Simulation summary

Compound & Space group & Functional & Result & experiment \\
\hline
tetragonal mercuric oxide & - & r²SCAN & shear modulus of elasticity 12.5 GPa; Young's modulus 36.2 GPa; Poisson ratio (ν) 0.45; mass per unit volume 12.5 g/cm³; bulk modulus under hydrostatic loading 125 GPa; Ranganathan–Ostoja-Starzewski anisotropy index 7.6 & HgO (Pnma): bulk modulus = 44 GPa (powder, high-pressure X-ray diffraction); HgO (red, orthorhombic, Pnma): density = 11.1 g/cm³ (298 K) \\
Li$_{7}$O$_{6}$Ta & P1 & r²SCAN & shear modulus of elasticity 65 GPa; Young's modulus 160 GPa & - \\
CoPt$_{2}$ & P$\bar{3}$m1 & r²SCAN & shear modulus of elasticity 92 GPa; Young's modulus 244 GPa & - \\
HfNi$_{2}$Sc & Fm$\bar{3}$m & r²SCAN & shear modulus of elasticity 51.7 GPa; Young's modulus 138 GPa; Poisson ratio (ν) 0.34; mass per unit volume 9.03 g/cm³; bulk modulus under hydrostatic loading 141 GPa; Ranganathan–Ostoja-Starzewski anisotropy index 0.00 & - \\
BaTaO$_{2}$N (barium tantalum oxynitride) & Pmc2$_{1}$ & r²SCAN+rVV10 & shear modulus of elasticity 95 GPa; Young's modulus 232 GPa & - \\
CuLaMg & P$\bar{6}$2m & r²SCAN & shear modulus of elasticity 15.7 GPa; Young's modulus 42.6 GPa; Poisson ratio (ν) 0.36; mass per unit volume 5.25 g/cm³; bulk modulus under hydrostatic loading 50.0 GPa; Ranganathan–Ostoja-Starzewski anisotropy index 1.4 & - \\
Al$_{3}$C$_{6}$Hf$_{4}$ & P6$_{3}$/mmc & r²SCAN & shear modulus of elasticity 178 GPa; Young's modulus 419 GPa; Poisson ratio (ν) 0.18; mass per unit volume 9.25 g/cm³; bulk modulus under hydrostatic loading 216 GPa; Ranganathan–Ostoja-Starzewski anisotropy index 0.03 & - \\
GaPdV$_{6}$ & Pm$\bar{3}$ & r²SCAN & shear modulus of elasticity 84.4 GPa; Young's modulus 215 GPa; Poisson ratio (ν) 0.27; mass per unit volume 7.26 g/cm³; bulk modulus under hydrostatic loading 157 GPa; Ranganathan–Ostoja-Starzewski anisotropy index 0.28 & - \\
Cr$_{2}$InSe$_{4}$ & Fd$\bar{3}$m & r²SCAN & shear modulus of elasticity 20.4 GPa; Young's modulus 55.6 GPa; Poisson ratio (ν) 0.36; mass per unit volume 5.45 g/cm³; bulk modulus under hydrostatic loading 68.2 GPa; Ranganathan–Ostoja-Starzewski anisotropy index 1.9 & - \\
Zr3NiIr2Zn2In & Amm2 & r²SCAN & shear modulus of elasticity 55.6 GPa; Young's modulus 149 GPa; Poisson ratio (ν) 0.34; mass per unit volume 10.3 g/cm³; bulk modulus under hydrostatic loading 152 GPa; Ranganathan–Ostoja-Starzewski anisotropy index 1.2 & - \\
Hg$_{3}$Se$_{4}$Zn & I$\bar{4}$2m & r²SCAN+rVV10 & shear modulus of elasticity 15.5 GPa; Young's modulus 42.7 GPa; Poisson ratio (ν) 0.37; mass per unit volume 7.51 g/cm³; bulk modulus under hydrostatic loading 55.5 GPa; Ranganathan–Ostoja-Starzewski anisotropy index 1.2 & - \\
Li2CaI4 & Cmmm & r²SCAN+rVV10 & shear modulus of elasticity 11 GPa; Young's modulus 28 GPa & - \\
La$_{4}$Si$_{3}$ & I$\bar{4}$3d & r²SCAN & shear modulus of elasticity 31.0 GPa; Young's modulus 77.5 GPa; Poisson ratio (ν) 0.25; mass per unit volume 5.21 g/cm³; bulk modulus under hydrostatic loading 51.9 GPa; Ranganathan–Ostoja-Starzewski anisotropy index 0.14 & - \\
CuS$_{4}$YZr & Imma & r²SCAN & shear modulus of elasticity 34.9 GPa; Young's modulus 90.6 GPa; Poisson ratio (ν) 0.30; mass per unit volume 4.06 g/cm³; bulk modulus under hydrostatic loading 74.5 GPa; Ranganathan–Ostoja-Starzewski anisotropy index 0.21 & - \\
C$_{16}$H$_{6}$O$_{8}$Pb$_{2}$ & C2/m & r²SCAN+rVV10 & shear modulus of elasticity 13.8 GPa; Young's modulus 36.5 GPa; Poisson ratio (ν) 0.32; mass per unit volume 3.54 g/cm³; bulk modulus under hydrostatic loading 30.7 GPa; Ranganathan–Ostoja-Starzewski anisotropy index 7.5 & - \\
ILaNiO$_{6}$ & P312 & r²SCAN & shear modulus of elasticity 52 GPa; Young's modulus 138 GPa & - \\